crystal; space group; method; remark; result; measured
C10H10Br2O6; Cc; r²SCAN+rVV10; -; average electron effective mass 6.00 m₀; -
NaO (sodium peroxide); P63/mmc; PBEsol; without LO-TO splitting; ω_max(Γ) 783 cm-1; NaO (P-62m): highest zone-centre phonon 793 cm⁻¹ (powder, Raman spectroscopy)